Simulation summary

* Fe₂LaH₆ (space group No. 191): DFT (r2SCAN) largest atomic moment 2.09 μB, magnetisation 0.00 T, size of the spin polarisation at Fermi level 0.00 %, lead of parallel spins over the best other order -27 meV per magnetic atom
* GaNd₂Te (space group No. 63): DFT (r2SCAN) (remark: 4f moments left out; the magnetic order is undecided) largest atomic moment 0.08 μB, magnetisation 0.03 T, size of the spin polarisation at Fermi level 1 %, lead of parallel spins over the best other order 2 meV per magnetic atom
* perovskite CrCaO₃: r²SCAN+U+rVV10 largest atomic moment 1.62 μB, magnetisation 0.00 T, lead of parallel spins over the best other order -17 meV per magnetic atom [lab value: ordered moment 1.2 μB (for Cr, at a low temperature, by neutron diffraction, on a powder)]
* YCu2O4 (space group C2/c): r²SCAN+U largest atomic moment 0.64 μB, magnetisation 0.00 T, lead of parallel spins over the best other order -2 meV per magnetic atom
* Fe₂Ba₄S₄I₅ (space group No. 87): DFT (r2SCAN) (remark: the magnetic order is undecided) largest atomic moment 3.22 μB, magnetisation 0.00 T
* SrLa2MnO6 (space group Cmcm): hybrid DFT (HSE06) largest atomic moment 2.58 μB, magnetisation 0.00 T, lead of parallel spins over the best other order -47 meV per magnetic atom
* V₂Li₆O₇ (space group No. 2): DFT (r2SCAN) largest atomic moment 0.73 μB, magnetisation 0.00 T, lead of parallel spins over the best other order -24 meV per magnetic atom
* cobalt ludwigite (Co₃O₅B): r²SCAN+U largest atomic moment 2.57 μB, magnetisation 0.42 T, lead of parallel spins over the best other order -18 meV per magnetic atom [lab value: ordered moment 3.8 μB (for Co, the largest of four cobalt sites, at a low temperature, by neutron diffraction)]
* VMg₈O₉ (space group No. 164): r²SCAN+U largest atomic moment 2.17 μB, magnetisation 0.00 T, lead of parallel spins over the best other order -292 meV per magnetic atom
* MoCrLaN₄ (space group No. 44): DFT (r2SCAN) largest atomic moment 2.19 μB, magnetisation 0.00 T, size of the spin polarisation at Fermi level 0.00 %, lead of parallel spins over the best other order -68.4 meV per magnetic atom
* TaMn₂Ba₄SbO₁₁F (space group No. 109): DFT (r2SCAN) largest atomic moment 3.98 μB, magnetisation 0.00 T, lead of parallel spins over the best other order -8 meV per magnetic atom
* Cu₁₂As₄S₁₃ tennantite: DFT (r2SCAN) (remark: the magnetic order is undecided) largest atomic moment 0.14 μB, magnetisation 0.04 T, size of the spin polarisation at Fermi level 54 %, lead of parallel spins over the best other order 4 meV per magnetic atom
* YTiP (space group I4/mmm): DFT (r2SCAN) (remark: the magnetic order is undecided) largest atomic moment 0.47 μB, magnetisation 0.04 T, size of the spin polarisation at Fermi level 0.00 %, lead of parallel spins over the best other order 2 meV per magnetic atom
* Ga₅MnV (space group No. 65): DFT (r2SCAN) largest atomic moment 3.01 μB, magnetisation 0.33 T, size of the spin polarisation at Fermi level 16 %, lead of parallel spins over the best other order 10 meV per magnetic atom
* Au₃GdO₆ (space group No. 194): DFT (r2SCAN) (remark: the magnetic order is undecided) largest atomic moment 6.87 μB, magnetisation 0.52 T, lead of parallel spins over the best other order 0.0 meV per magnetic atom
* Fe3Pt4Ga (space group P4/mmm): DFT (r2SCAN) largest atomic moment 3.33 μB, magnetisation 1.12 T, size of the spin polarisation at Fermi level 57 %, lead of parallel spins over the best other order 21 meV per magnetic atom
* Sn₃Sr₉N₂ (space group No. 164): DFT (r2SCAN) largest atomic moment 0.02 μB, magnetisation 0.02 T, size of the spin polarisation at Fermi level 25 %
* CoMoP (space group No. 189): DFT (r2SCAN) (remark: the magnetic order is undecided) largest atomic moment 0.23 μB, magnetisation 0.06 T, size of the spin polarisation at Fermi level 21 %, lead of parallel spins over the best other order 1 meV per magnetic atom
* B20 FeGe: DFT (r2SCAN) largest atomic moment 2.26 μB, magnetisation 0.00 T, size of the spin polarisation at Fermi level 0.00 %, lead of parallel spins over the best other order -16 meV per magnetic atom [lab value: ordered moment 1 μB (for Fe), saturation moment per atom 0.5 μB (B20, bulk, field-saturated helimagnet)]
* MgCr(O2)(PO4) (space group C2/m): r²SCAN+U largest atomic moment 2.38 μB, magnetisation 0.00 T, lead of parallel spins over the best other order -8 meV per magnetic atom
* Co₂LaNaO₅ (space group No. 19): r²SCAN+U largest atomic moment 2.83 μB, magnetisation 0.00 T
* Y6CN2 (space group C2/m): DFT (r2SCAN) largest atomic moment 0.14 μB, magnetisation 0.00 T, size of the spin polarisation at Fermi level 0.00 %
* GeV2Se5 (space group Pm): r²SCAN+rVV10 largest atomic moment 2.04 μB, size of the spin polarisation at Fermi level 87 %
* In₃NiO₆ (space group No. 73): r²SCAN+U largest atomic moment 1.13 μB, magnetisation 0.10 T, lead of parallel spins over the best other order 4 meV per magnetic atom
* V₆SnO₁₂ (space group No. 2): r²SCAN+U largest atomic moment 1.35 μB, magnetisation 0.42 T, lead of parallel spins over the best other order 3 meV per magnetic atom
* Li₅Fe₄SiO₁₆P₃ (space group No. 1): r²SCAN+U largest atomic moment 3.34 μB, magnetisation 0.00 T, lead of parallel spins over the best other order -3 meV per magnetic atom
* Mn₈Ba₈O₂₃ (space group No. 8): r²SCAN+U largest atomic moment 3.14 μB, magnetisation 0.00 T, lead of parallel spins over the best other order -77 meV per magnetic atom
* TiAl₂S₄ (space group No. 164): r²SCAN+rVV10 (remark: the magnetic order is undecided) largest atomic moment 1.18 μB, magnetisation 0.00 T, size of the spin polarisation at Fermi level 0.00 %
* Ni(HCO3)2 (space group Pbca): r²SCAN+U (remark: the magnetic order is undecided) largest atomic moment 1.73 μB, magnetisation 0.22 T, lead of parallel spins over the best other order 1 meV per magnetic atom
* Ti6Ga2C (space group P-3m1): DFT (r2SCAN) largest atomic moment 0.28 μB, magnetisation 0.00 T, size of the spin polarisation at Fermi level 0.00 %, lead of parallel spins over the best other order -5 meV per magnetic atom
* La2CoSb3 (space group P4/nmm): r²SCAN+rVV10 (remark: the magnetic order is undecided) largest atomic moment 1.40 μB, magnetisation 0.07 T, size of the spin polarisation at Fermi level 14 %, lead of parallel spins over the best other order 0.0 meV per magnetic atom
* YAuRu2O6 (space group P21/c): DFT (r2SCAN) largest atomic moment 1.24 μB, magnetisation 0.00 T, size of the spin polarisation at Fermi level 0.00 %, lead of parallel spins over the best other order -76 meV per magnetic atom